Computed values

With r2SCAN meta-GGA, we obtain for MoNiAs (space group P-62m, no. 189) a lattice parameter along the a axis of 5.977 Å, a lattice parameter c of 3.887 Å, a theoretical density of 9.512 g/cm³, a mean nearest-neighbour distance of 2.382 Å and a shortest interatomic distance of 2.294 Å. In the lab, GeSb2Te4 (stable, layered, R-3m) shows a density of 6.467 g/cm³ (calculated from lattice parameters). With r2SCAN meta-GGA, we obtain for GeSb2Te4 (space group I-4m2, no. 119) a lattice parameter along the a axis of 6.079 Å, a lattice parameter c of 12.04 Å, a theoretical density of 6.169 g/cm³ and a mean nearest-neighbour distance of 3.008 Å. With r2SCAN meta-GGA, we obtain for Mg2Cd6S3Se5 (space group Cm, no. 8) a lattice parameter along the a axis of 28.50 Å, a lattice parameter b of 4.245 Å and a lattice parameter c of 7.354 Å. Experimentally, Ba5Ta4O15 (P-3m1) has a = 5.79, c = 11.802 Å (powder XRD). Calculations on Ba5Ta4O15 (space group P-3m1) with rVV10 yield a lattice parameter along the a axis of 5.857 Å and a lattice parameter c of 11.935 Å. Calculations on Nb3W3Mo2 (space group Cmm2, no. 35) (+3% uniaxial strain along [100]) with r2SCAN meta-GGA yield a lattice parameter along the a axis of 3.295 Å, a lattice parameter b of 4.499 Å, a lattice parameter c of 18.06 Å, a theoretical density of 12.68 g/cm³, a mean nearest-neighbour distance of 2.762 Å and a minimum first-shell coordination distance d_min of Nb of 2.788 Å. Calculations on WPtAg (space group P4/nmm, no. 129) with r2SCAN meta-GGA yield a lattice parameter along the a axis of 2.788 Å, a lattice parameter c of 12.35 Å, a theoretical density of 16.84 g/cm³, a mean nearest-neighbour distance of 2.736 Å, a minimum first-shell coordination distance d_min of Pt of 2.710 Å and a longest Pt–X distance (X = first-shell neighbor) of 2.928 Å. Calculations on the Ta_Ti defect in Ti2Ni3Si4 (space group P-3m1, no. 164) (1 in 8) with r2SCAN meta-GGA yield a lattice parameter along the a axis of 3.803 Å, a lattice parameter c of 10.11 Å, an average bond length at the dopant site (3 nearest neighbors) of 2.422 Å and a relative change in volume per atom of 0.186 %. Calculations on WMo10 (space group C2/m, no. 12) with r2SCAN meta-GGA yield a lattice parameter along the a axis of 9.957 Å, a lattice parameter b of 3.157 Å, a lattice parameter c of 11.36 Å, a theoretical density of 11.02 g/cm³, a mean nearest-neighbour distance of 2.728 Å and a lattice angle β of the conventional cell of 105.2 degrees. Experiment gives Na3Sb (P63/mmc) a = 5.355, c = 9.496 Å (Na3As type). With r2SCAN0, we obtain for Na3As-type Na3Sb a lattice parameter along the a axis of 5.309 Å and a lattice parameter c of 9.447 Å. With r2SCAN meta-GGA, we obtain for the Mn_V defect (site 1 of 2) in bixbyite V2O3 (1 in 16) a lattice parameter along the a axis of 9.374 Å, an average bond length at the dopant site (6 nearest neighbors) of 2.095 Å and a relative change in volume per atom of 0.569 %. With DFT (PBEsol), we obtain for FeCo2Sb (space group I4/mmm, no. 139) (-0.5% biaxial strain in the (001) plane) a lattice parameter along the a axis of 3.873 Å, a lattice parameter c of 6.718 Å, a theoretical density of 9.739 g/cm³, a mean nearest-neighbour distance of 2.563 Å, a minimum first-shell coordination distance d_min of Fe of 2.563 Å and a longest Fe–X distance (X = first-shell neighbor) of 2.738 Å. Calculations on BaMoSe3 (space group P63/mmc) with r2SCAN meta-GGA yield a lattice parameter along the a axis of 7.087 Å, a lattice parameter c of 6.044 Å, a theoretical density of 5.940 g/cm³, a mean nearest-neighbour distance of 2.768 Å, a minimum first-shell coordination distance d_min of Se of 2.574 Å and a longest Se–X distance (X = first-shell neighbor) of 2.574 Å. As measured, MgAg (Pm-3m) has a = 3.287 Å (CsCl type (B2)). Calculations on beta′-MgAg with BEEF-vdW yield a lattice parameter along the a axis of 3.371 Å. Experimentally, C4H4GaI3N2 (P-1) has a = 7.149, b = 9.399, c = 9.517 Å (single crystal, 123 K, single-crystal X-ray diffraction, on the paper's own axes). Calculations on C4H4GaI3N2 (space group P-1, no. 2) with r2SCAN+D3(BJ) yield a lattice parameter along the a axis of 7.199 Å, a lattice parameter b of 9.360 Å, a lattice parameter c of 9.433 Å, a theoretical density of 3.231 g/cm³ and a mean nearest-neighbour distance of 1.495 Å. In the lab, NiS (P63/mmc) shows a = 9.62 Å (β, hexagonal). Calculations on hexagonal NiS with vdW-DF3-opt2 yield a lattice parameter along the a axis of 3.432 Å and a lattice parameter c of 5.160 Å. With revPBE, we obtain for K2Mn(SO4)2·2H2O (space group P-1, no. 2) (remark: it relaxed far from the starting structure) a lattice parameter along the a axis of 6.964 Å, a lattice parameter b of 7.631 Å, a lattice parameter c of 11.398 Å, an angle between the b and c axes of 78.34 degrees, a beta of 67.94 degrees and an angle between the a and b axes of 78.98 degrees. With r2SCAN+D3(BJ), we obtain for Ge4SF6 (space group R3, no. 146) a lattice parameter along the a axis of 8.387 Å, a lattice parameter c of 9.642 Å, a theoretical density of 3.703 g/cm³, a mean nearest-neighbour distance of 1.922 Å, a minimum first-shell coordination distance d_min of Ge of 1.817 Å and a longest Ge–X distance (X = first-shell neighbor) of 2.018 Å. With r2SCAN meta-GGA, we obtain for the Sr_Sc defect in AlB2-type ScB2 (space group P6/mmm, no. 191) (12.5% Sr) a lattice parameter along the a axis of 3.175 Å, a lattice parameter c of 3.628 Å, an average bond length at the dopant site (12 nearest neighbors) of 2.667 Å and a relative change in volume per atom of 5.059 %. With r2SCAN meta-GGA, we obtain for K3AuC4N4 (space group R3c, no. 161) a lattice parameter along the a axis of 9.902 Å, a lattice parameter c of 17.05 Å, a theoretical density of 2.879 g/cm³ and a mean nearest-neighbour distance of 1.650 Å. Calculations on ordered Sb2S0.5Te2.5 (space group C2/m, no. 12) with HSE06+D3 yield a lattice parameter along the a axis of 20.47 Å, a lattice parameter b of 4.191 Å, a lattice parameter c of 7.242 Å, a theoretical density of 6.230 g/cm³, a mean nearest-neighbour distance of 2.955 Å and a lattice angle β of the conventional cell of 96.83 degrees. In the lab, HoRu2Ge2 (I4/mmm) shows a = 4.211, c = 9.801 Å (CeAl2Ga2 type). Calculations on HoRu2Ge2 (space group I4/mmm, no. 139) with DFT (PBEsol) yield a lattice parameter along the a axis of 4.209 Å, a lattice parameter c of 9.814 Å, a theoretical density of 9.785 g/cm³, a mean nearest-neighbour distance of 2.577 Å and a shortest interatomic distance of 2.413 Å. With r2SCAN meta-GGA, we obtain for LiCu2BiS4 (space group I-42m, no. 121) a lattice parameter along the a axis of 5.504 Å, a lattice parameter c of 11.04 Å, a theoretical density of 4.680 g/cm³, a mean nearest-neighbour distance of 2.337 Å, a minimum first-shell coordination distance d_min of Li of 2.420 Å and a longest Li–X distance (X = first-shell neighbor) of 2.420 Å. Calculations on PtRu3Al4 (space group P4/mmm, no. 123) with r2SCAN meta-GGA yield a lattice parameter along the a axis of 3.011 Å, a lattice parameter c of 11.89 Å, a theoretical density of 9.338 g/cm³, a mean nearest-neighbour distance of 2.566 Å and a mean interatomic distance between ruthenium and its 8 nearest neighbouring atoms of 2.574 Å. With DFT (PBEsol), we obtain for Cu2MnGaSe4 (space group I-42m, no. 121) a lattice parameter along the a axis of 5.565 Å and a lattice parameter c of 11.00 Å.